DFT results

Compound, Space group, System, expt., Functional, V/N [Å3/atom]
MnTiHfBa₃O₉, "P3m1, no. 156", -, -, DFT-PBEsol, 12.7
Cs₃NaO₈, "I4̄2m, no. 121", -, -, DFT (r2SCAN), 21.4
Bi₁₂Ni₄Sr, "Im3̄, no. 204", -, -, r²SCAN+rVV10, 26.3
orthorhombic copper cadmium germanium sulfide, -, -0.5% equibiaxial strain in (010), unstrained Cu2CdGeS4 (Pmn21): volume = 19.85 Å³/atom (diffraction), hybrid DFT (HSE06), 20.0
cesium ozonide, "P2₁/c, no. 14", -, -, DFT-PBEsol, 20.0
AlCo₆Sc₁₂, "Im3̄, no. 204", -, -, DFT (r2SCAN), 18.9
GaAg₃Sr, "I4mm, no. 107", -, -, r²SCAN+SOC, 22.7
Ni₃Mg₂Si Laves phase, -, -, -, MS-PBEl, 13.1